Computed values

Within revPBE+D3, elpasolite cesium silver bismuth chloride is found to have an a of 10.871 Å. Measurements on it find a = 10.775 Å (powder X-ray diffraction at room temperature). Within AM05, the lanthanum ruthenium chromium silicide LaRuCrSi₂ (I4̄m2, tetragonal) is found to have a total magnetic moment per atom of 0.42 Bohr magnetons per atom.